r2SCAN predicts that Hf3Zr3Al2 (space group R32) has a Vzz at the Hf nucleus of 26.5 ×10²¹ V/m², an EFG asymmetry parameter η at the Hf site of 0.00, an absolute value of the nuclear quadrupole coupling constant of hafnium of 2156 MHz, a highest NQR transition frequency for Hf of 462 MHz, a Vzz at the Zr nucleus of 12.8 ×10²¹ V/m² and an EFG asymmetry parameter η at the Zr site of 0.00.
r2SCAN predicts that Mg2PdAgAu4 (space group P4/mmm) has a Vzz at the Pd nucleus of -6.24 ×10²¹ V/m², an EFG asymmetry parameter η at the Pd site of 0.00, an absolute value of the nuclear quadrupole coupling constant of palladium of 99.6 MHz, a highest NQR transition frequency for Pd of 29.9 MHz, a Vzz at the Ag nucleus of -5.62 ×10²¹ V/m² and an EFG asymmetry parameter η at the Ag site of 0.00.
r2SCAN predicts that interstitial indium (In_i) diffusion in polar orthorhombic HfO2 (charge state +1) (remark: this method missed its lab check) has a migration energy Em parallel to [0 0 1] of 1.31 eV.
r2SCAN predicts that the (100) surface of orthorhombic InSbP4O14 (space group Pna2_1) (terminated by O over O, half a layer of O and O) has an energy of occupied surface states above the valence band maximum of 1.96 eV, a depth of empty surface states below the conduction band minimum of 0.97 eV and a scalar surface stress ½ Tr f (positive if tensile) of 1.3 N/m.
r2SCAN predicts that cubic Pd5Se8 (space group F-43m) has a root-mean-square displacement of Pd along one axis at 298 K of 0.101 Å and a root-mean-square displacement of Se along one axis at 298 K of 0.107 Å.
r²SCAN+rVV10 shifted to the HSE06 gap predicts that monoclinic InCdRbP2 (space group C2/m) has a long-wavelength index of refraction of 2.83, a high-frequency relative permittivity of 8.00, a 589 nm refractive index of 3.19, a long-wavelength refractive-index anisotropy of 0.220, a Δn(589 nm) of 0.374 and a direct optical absorption onset E_onset at 1 μm⁻¹ of 1.35 eV.
r2SCAN gives the (110) surface of B2 InPd a surface energy of 0.88 J/m².
r²SCAN+rVV10 predicts that tetragonal HgCu2GeTe4 (space group I-4) has a bulk modulus B0 of 54 GPa.
r2SCAN gives monoclinic Ga2CoY8 (space group C2/m) a slope of ln(magnetic moment) vs. ln(volume) of 1.63 and a bulk modulus (K) of 50.6 GPa.
r²SCAN with HSE06 band edges gives an oxygen vacancy in rhombohedral ScEr3K4O8 (space group R-3m) (site multiplicity 18, Wyckoff letter h, frac. coords 0.16 0.84 0.56) (remark: further charges may be stable) an unpaired-electron count n_unp at a net charge of +2 of 0.00, an unpaired-electron count n_unp at a net charge of +1 of 1 and an unpaired-electron count n_unp at a net charge of 0 of 0.00.
HSE03 predicts that orthorhombic Ga2Al2PAsSb2 (space group Amm2) has a conduction-band effective mass of 0.15 mₑ.
r2SCAN gives SnGeMoO6 (space group P42nm) an electron eff. mass (ab plane) of 9.9 mₑ and a me* along c of 6.3 mₑ.
r2SCAN gives trigonal SnNbTiC (space group P-3m1) a Ti 3d electron count per atom (filled states) of 2.8, a centroid of the occupied Ti 3d PDOS (EF = 0) of -2.58 eV, a Nb 4d electron count per atom (filled states) of 4.2, a centroid of the occupied Nb 4d PDOS (EF = 0) of -3.31 eV, a Sn 5s electron count per atom (filled states) of 1.4 and a centroid of the occupied Sn 5s PDOS (EF = 0) of -7.93 eV.
r2SCAN gives monoclinic TaCaBO5 (space group C2/c) an energy above the convex hull of 89 meV atom⁻¹, a crystal binding energy relative to isolated atoms of 6.85 eV per atom, a mass per unit volume of 5.86 g cm⁻³ and a ΔHf (incl. SOC) of -3.044 eV per atom.
r²SCAN+rVV10 gives monoclinic TcCsHCl6 (space group Cm) an electron effective mass along a direction 21° from [101] of 14 mₑ and an electron effective mass along b of 27 mₑ.
HSE06 predicts that a lithium–sulfur defect pair (Li_i–S_O) in wurtzite ZnO has a total magnetisation (charge state +1) of 0 μ_B.
r²SCAN+rVV10 gives CrBrI2 (space group Cmcm) (remark: not the ground state) a conduction-band effective mass of 0.68 mₑ.
r²SCAN+rVV10 predicts that RbReCl6 (space group R-3) has an absolute value of the nuclear quadrupole coupling constant of rhenium of 522 MHz, a highest NQR transition frequency for Re of 157 MHz, a Vzz at the Cl nucleus of 13.9 ×10²¹ V/m², an EFG asymmetry parameter η at the Cl site of 0.17, an absolute value of the nuclear quadrupole coupling constant of chlorine of 27.5 MHz and a highest NQR transition frequency for Cl of 13.8 MHz.
r2SCAN gives orthorhombic Sn4RhLa2 (space group Amm2) a Vzz at the Rh nucleus of -1.17 ×10²¹ V/m² and an EFG asymmetry parameter η at the Rh site of 0.19.
r²SCAN+SOC gives conduction-band electrons in tetragonal Cu2AgPS4 (space group I-42m) an absolute Seebeck coefficient S(T = 300 K) at doping level N = 1e+18 cm⁻³ of -323 uV/K, an absolute Seebeck coefficient S(T = 300 K) at doping level N = 1e+19 cm⁻³ of -154 uV/K, an absolute Seebeck coefficient S(T = 300 K) at doping level N = 1e+20 cm⁻³ of -108 uV/K and an absolute Seebeck coefficient S(T = 300 K) at doping level N = 1e+21 cm⁻³ of -55 uV/K.
r²SCAN+rVV10 predicts that monoclinic SnAgBr3 (space group P2_1/m) has a Bader volume averaged over Ag sites of 20.1 Å^3, a Bader volume averaged over Sn sites of 24.8 Å^3 and a Bader volume averaged over Br sites of 32.9 Å^3.
r²SCAN+U predicts that rhombohedral MnCs4F6 (space group R-3c) (remark: the magnetic order is undecided) has a net magnetization of 0.45 μB per atom.
r²SCAN+rVV10 predicts that hexagonal ScHBr2 (space group P6_3/mmc) has an energy separation between the two highest valence bands of 0.42 eV.
PBEsol+DMFT predicts that orthorhombic CuNi (space group Pmmn) has a largest long-lived d-shell local moment in the paramagnetic state of 0.262 μ_B, a maximum equal-time d-shell moment of 1.002 μ_B and a mass enhancement factor of 2.036.
PET-OMat-S (machine-learned potential) predicts that tetragonal HfZnN2 (space group I4_1/amd) has a volume of 11.6 Å³ per atom.
r2SCAN predicts that gupeiite (Fe3Si) has a modulus of rigidity (G) of 49.5 GPa, a Young's modulus of 136 GPa, a Poisson's ratio of 0.37, a mass per unit volume of 7.31 g cm⁻³, a bulk modulus (K) of 175 GPa and a universal elastic anisotropy (AU) of 17. As measured, it has a shear modulus of 88 GPa (experimental value quoted from Rausch and Kayser), a Young's modulus of 203.07 GPa and a density of 7.15 g/cm³ (gupeiite).
r²SCAN+SOC gives holes in churchite-(Y) (YPO4·2H2O) (remark: The holes are so heavy that they may hop rather than move in bands, which the calculation assumes) an absolute Seebeck coefficient S(T = 900 K) at doping level N = 1e+18 cm⁻³ of 889 uV/K, an absolute Seebeck coefficient S(T = 900 K) at doping level N = 1e+19 cm⁻³ of 691 uV/K, an absolute Seebeck coefficient S(T = 900 K) at doping level N = 1e+20 cm⁻³ of 492 uV/K and an absolute Seebeck coefficient S(T = 900 K) at doping level N = 1e+21 cm⁻³ of 294 uV/K.
r²SCAN+rVV10 gives monoclinic HfU2S6 (space group C2/m) a volume magnetization μ0M of 0.20 T and a spin polarization at the Fermi level of 100 %.
rVV10 predicts that a sheet of Sb6Se2Te7 (space group Cm) (2 layers) has a cleavage energy of 0.44 J/m².
r2SCAN gives monoclinic Ga4SrO7 (space group C2/c) (uniaxially strained by +0.75% along [010]) a lowest optical phonon frequency at Γ (imaginary shown as negative) of 74.63 1/cm, an average high-frequency dielectric constant of 3.110 and an isotropically averaged refractive index n(λ → ∞) of 1.764.
PBEsol gives orthorhombic PbIr2 (space group Pnma) (fixed Ir2Sn cell) a bulk modulus B0 of 287 GPa.
HSE06+SOC gives holes in tetragonal Zn2GeSiP4 (space group I-4) a maximum power factor divided by relaxation time at 300 K with a Seebeck coefficient magnitude of at least 100 μV/K of 17 ×10¹⁰ W/(m K² s).